| Element | Electron affinity (eV) |
|---|---|
| chlorine | 3.61 |
| argon | unbound |
| potassium | 0.50 |
| calcium | 0.025 |